Simulation summary

We ran r2SCAN on ThAu (Cmcm) and found that its cell volume per atom is 26.4 Å3/atom.
When NaFeGa4O8 (Pm) is calculated with r2SCAN+U, the cell volume per atom is 10.6 Å3/atom.
When Y6SnSi2 (Immm) is calculated with r2SCAN, the cell volume per atom is 26.5 Å3/atom.
When CrMn2Pt (I4/mmm) is calculated with r2SCAN, the cell volume per atom is 14.6 Å3/atom.
When Mn2Ir9Zn (P4/mmm) is calculated with r2SCAN, the cell volume per atom is 14.0 Å3/atom.
We ran SevenNet-l3i5+D3(BJ) (machine-learned potential) on GaB4As3PSb (P1) ((100) in-plane biaxial strain of -1%) and found that its cell volume per atom is 15.0 Å3/atom.
We ran r2SCAN on Na2CaZn2S4 (C2/m) and found that its cell volume per atom is 22.1 Å3/atom.
We ran r2SCAN+D3(BJ) on tantalum disulfide (R-3m) and found that its cell volume per atom is 19.7 Å3/atom. When TaS2 (Fmm2) is measured, the volume is 35.06 Å³/atom (diffraction).
When half-Heusler TiPtGe (at a pressure of 15 GPa) is calculated with HSE12s, the cell volume per atom is 16.1 Å3/atom.
When YbBe13 (Fm-3c) is calculated with r2SCAN, the cell volume per atom is 9.4 Å3/atom.
When Tl2GeO3 (C2/c) is calculated with HSEsol, the cell volume per atom is 19.1 Å3/atom.
We ran PET-OMAD-S (machine-learned potential) on Hf2MoPt (P4/mmm) and found that its cell volume per atom is 17.7 Å3/atom.